DFT results

Calculations on tetragonal SnP with isotropic Eliashberg theory in r2SCAN yield an isotropic Eliashberg T$_{c}$ of 0.2 K. As measured, SnP (Fm-3m) has a superconducting temperature of 2.8 K.

Calculations on C (space group Fd$\bar{3}$m) (at 5 GPa) with PBEsol yield a volume per atom of 6 A^3/atom. Experimentally, C (Fd-3m) at ambient pressure has a volume of 5.67 Å³/atom (diffraction).

Calculations on MnNiS$_{2}$ (space group Pnnm) with r²SCAN yield a calculated bandgap energy of 0.2 eV.

Calculations on TcZnCu$_{2}$O$_{6}$ (space group Cmmm) with r²SCAN yield a net magnetic moment μ of 0.1 μ_B/atom.

Calculations on rhombohedral Al$_{4}$C$_{3}$ (space group R$\bar{3}$m) (at 10 GPa) with PBE yield a calculated bandgap energy of 1.3 eV. In the lab, Al4C3 (R-3m) at ambient pressure shows a band gap of 3.0 eV (approximate value).

With r²SCAN, we obtain for ScHgCsS$_{3}$ (space group Cmcm) an ε$_{inf}$ of 5.51.

With r2SCAN+U+rVV10, we obtain for Fe$_{2}$SrBaO$_{4}$ (space group I$\bar{4}$2m) a calculated smallest direct gap of 1.69 eV.

With r2SCAN+rVV10, we obtain for LiAs$_{3}$O$_{4}$Cl$_{2}$ (space group Cc) a formation enthalpy of -1.4 eV atom⁻¹.